Calculated properties

| Crystal | Symmetry | System | Functional | Remark | Theoretical E_gap [eV] | observed |
|---|---|---|---|---|---|---|
| TaInF6 | No. 225 | - | DFT-HSE06 | - | 4.69 | - |
| Ta16InSc15O64 | No. 5 | - | DFT-HSE06 | - | 5.72 | - |
| RhHfSi | - | film, in (100) orientation,, thickness ≈ 13 Å, Zr substituted for the outermost Hf | DFT-PBEsol | - | 0.00 | - |
| Tl2GeI4 | No. 139 | fixed Cs2GeI4 cell | GW (G0W0@HSE06) | - | 1.63 | - |
| Zn4BeSSe4 | No. 160 | fixed BeCd4SSe4 cell | DFT-HSE06 | - | 1.86 | - |
| ordered Si0.5Ge0.25Sn0.25 | No. 156 | ε_biax = -3% in the (10-10) plane | HISS+SOC | - | 0.00 | - |
| As2SeS2 | No. 4 | - | r²SCAN+rVV10 | - | 1.72 | As2SeS2 (amorphous): optical gap 1.79 eV (298 K, glass; edge at 15% transmission, 0.178 cm thick (absorption about 8 cm-1), optical transmission) |
| Zn2CsRbAs2 | No. 164 | - | DFT-HSE06 | - | 0.97 | - |
| PtRbCsH4 | No. 119 | +1% strain applied along the [100] axis | DFT-PBEsol | - | 2.45 | - |
| Rh2Y3Ge4 | No. 12 | - | DFT-r2SCAN | - | 0.00 | - |
| CdIn4As4S | R3m | - | DFT-HSE06 | - | 0.48 | - |
| Zn3Sr4F14 | No. 189 | - | DFT-r2SCAN | - | 5.65 | - |
| MoVW2C4 | No. 160 | - | DFT-r2SCAN | - | 0.00 | - |
| spinel Al2ZnS4 | - | - | DD-RSH-CAM with spin-orbit coupling | - | 3.87 | band gap 3.5 eV (single crystal, 300 K, optical absorption edge) |
| BeCd4S5 | No. 82 | - | DFT-HSE06 | - | 2.59 | - |
| SrAu2S4O16 | No. 70 | - | DFT-HSE06 | - | 3.50 | - |
| SnAuF | No. 5 | - | DFT-r2SCAN | - | 0.00 | - |
| InIrTcTa | No. 131 | - | DFT-HSE06 | - | 0.00 | - |
| cubic SnCs2Br6 | - | - | r²SCANh | - | 2.53 | - |
| W4S4Te3Se | No. 8 | [010] axis strained by -2.4%, remaining dimensions unchanged | rMS-RPBEl | - | 0.00 | - |
| plattnerite (PbO2) | - | ε_biax = +0.5% in the (110) plane | DFT-r2SCAN | - | 0.00 | unstrained PbO2 (β, P42/mnm): optical gap 1.7 eV |
| Al5GaSbAs5 | No. 25 | +3% shear deformation between [100] and [010] | DFT-HSE06 | - | 1.61 | - |
| NpIn2Cl8 | No. 12 | - | DFT-HSE06 | - | 2.93 | - |
| Ti6Co5 | No. 71 | - | DFT-HSE06 | - | 0.00 | - |
| Gd2La6O11 | No. 6 | - | DFT-HSE06 | - | 1.49 | - |
| RhNaRb2Br6 | - | film, in (10-10) orientation,, about 13 Å thick, orientation given in the ordered crystal's axes, with cesium in place of the outermost rubidium | DFT-HSE06 | - | 3.20 | - |
| Sc2SeP | R3m | - | DFT-PBEsol | - | 0.00 | - |
| Nd10S19 | No. 86 | - | DFT-HSE06 | 4f levels left out | 1.19 | - |
| Pu2TlO6 | No. 149 | - | r²SCAN+U | - | 1.09 | - |
| Co2CdBa3O6 | No. 5 | - | r²SCAN+U | - | 1.55 | - |
| UBrF2 | No. 63 | - | DFT-HSE06 | - | 3.26 | - |
| BaCuSi2 | Cmcm | - | DFT-r2SCAN | - | 0.00 | - |